PBEsol, Reuss's bound at 300 K run on Ca3Ag3Sb2P [P-62m] finished: Reuss lower bound on the bulk modulus at room temperature from GGA-PBEsol = 58 GPa
DFT (LDA) run on pyrite-type FeTe2 finished: atomic volume = 19.0 Å^3/atom [expt.: FeTe2 (Pnnm): volume 21.44 Å³/atom (diffraction)]
SevenNet-l3i5 (machine-learned potential) run on AlGaIn2O6 [P-6m2], under an applied pressure of 8 GPa finished: min. optical phonon freq. at Γ (imag. as negative) = 88.01 cm^-1
DFT (r2SCAN) run on LiNbO2 [P63/mmc] finished: crystal density = 5.75 g/cc, energy above the convex hull of competing phases = -116 meV/atom, cohesive energy = 6.03 eV atom⁻¹
DFT-PBEsol run on Nb2MoRu [P4/mmm] finished: DOS near EF (about ±0.2 eV) = 0.464 states/eV per atom, average band velocity magnitude at EF = 4.039 10⁵ m/s, G_VRH = 97.76 GPa, Hill Young's modulus EH = 258.9 GPa, C11 = 419.4 GPa, C12 = 169.3 GPa
hybrid DFT (HSE06) run on PtCu3Te2I3 [P-3m1] finished: calculated bandgap = 0.51 eV
DFT (LDA) run on C15 Mo2Zr finished: DOS near EF (about ±0.2 eV) = 0.543 states/eV per atom
r²SCAN+rVV10 run on FeOCl·H2O [P2_1] finished: atomic volume = 13.2 Å^3/atom
hybrid DFT (HSE06) run on Zn3SrO4 [I-42m] finished: atomic volume = 13.6 Å^3/atom
r²SCAN+rVV10 run on CuY3O6 [C2/m] finished: formation energy = -3.09 eV atom⁻¹
DFT (r2SCAN) run on VNi3S4 [P-43m] finished: crystal density = 4.10 g/cc, energy above the convex hull of competing phases = 5 meV/atom, cohesive energy = 4.51 eV atom⁻¹, total density of states (TDOS) at EF = 0.30 per eV per atom
hybrid DFT (HSE06) run on SnCa2O4 [Pbam] finished: formation energy = -2.53 eV atom⁻¹
hybrid DFT (HSE06) run on MgCaSi [F-43m] finished: calculated smallest valence-to-conduction band separation at the same k-point = 1.69 eV [expt.: MgCaSi (Pnma): band gap 0.26 eV (photoemission)]
DFT (r2SCAN) run on BiAuLi2 [F-43m] finished: crystal density = 9.10 g/cc, cohesive energy = 2.68 eV atom⁻¹, total density of states (TDOS) at EF = 0.099 per eV per atom
DFT (r2SCAN) run on Ni8Fe4Ca [I4/mmm] finished: crystal density = 7.65 g/cc, energy above the convex hull of competing phases = 36 meV/atom, cohesive energy = 4.54 eV atom⁻¹, total density of states (TDOS) at EF = 0.69 per eV per atom
VASP (PBEsol with hybrid band edges) run on CuI, doped with 10^15.1 cm⁻³ Li and 10^15 cm⁻³ Cd, grown at 100 °C with anion share 0.85 finished: log10 of the p-type carrier density in 1/cm³ = 18.34, acceptor ionization energy = 0.150 eV, common logarithm of the solubility per cubic centimeter = 20.87, chemical potential excess over saturation = -0.239 eV
r²SCAN+D3(BJ) run on BiTeCl [P6_3mc], sheet, 2L finished: cleavage energy Ecl = 0.31 J/m²
PBE segregation energy in McLean's isotherm run on Cu(0.17% Nb) with Σ5(310) grain boundaries and 60 nm grain size finished: in-grain solute concentration cg = 0.000 at%
DFT (r2SCAN) run on α-BiB3O6 [C2] finished: calculated smallest valence-to-conduction band separation at the same k-point = 4.97 eV
DFT-PBEsol run on elpasolite InNaCs2F6 (remark: without LO-TO splitting) finished: highest optical phonon frequency at Γ = 474 cm^-1
DFT (r2SCAN) run on PdSr2Ge2O7 [Cmcm] finished: atomic volume = 15.8 Å^3/atom
DFT-PBE run on TlCsTe [Pnma] finished: crystal density = 5.65 g/cc, energy above the convex hull of competing phases = -49 meV/atom, cohesive energy = 2.43 eV atom⁻¹
HSE06 with spin-orbit coupling where it matters, averaged at 300 K run on SrZn2N2 [P-3m1] finished: average hole effective mass (HSE06) = 0.75 m₀
DFT (r2SCAN) run on Ni4ScB [P6/mmm] finished: magnetic moment = 0.00 μB/atom
DFT (r2SCAN) run on InSr [Pm-3m] finished: solar absorption efficiency of a flat surface = 34 %, plasmonic quality factor −ε1/ε2 at 633 nm = 0.97, reflectance R at λ = 633 nm = 66 %, visible light transmission (VLT) at 10 nm film thickness = 38 %, polarization contrast in reflectance at 633 nm = 0 points, ratio of the second-largest to the largest principal plasma energy = 1
DFT-PBE run on WSSe [P-3m1], sheet, 2 layers (remark: doubtful: it includes the strain energy of another functional's geometry) finished: cleavage energy Ecl = -0.14 J/m²
DFT (r2SCAN) run on CuGaS2 [Pmc21] finished: atomic volume = 18.6 Å^3/atom [expt.: CuGaS2 (I-42d): volume 18.75 Å³/atom (diffraction)]
r²SCAN+rVV10 run on Rb3Au3Sb2 [R-3m] finished: K0 = 22 GPa
PET-OMAD-S (machine-learned potential) run on Ti3Zr2N5 [C2/m] finished: formation energy = -1.92 eV atom⁻¹
DFT-PBE run on IrB [Pm-3m] finished: crystal density = 16.46 g/cc, energy above the convex hull of competing phases = 371 meV/atom, cohesive energy = 6.64 eV atom⁻¹, total density of states (TDOS) at EF = 0.17 per eV per atom
r²SCAN+rVV10 run on NaNi2S3 [R-3m] finished: magnetic moment = 0.00 μB/atom
DFT (r2SCAN) run on NaBF4 [I41/a] finished: ε_inf = 1.82, lowest optical phonon frequency = 102 cm^-1, highest optical phonon frequency for q → 0 including the nonanalytic term = 1174 cm^-1, in-phase vibration frequency of Na and its periodic replicas = 154 cm^-1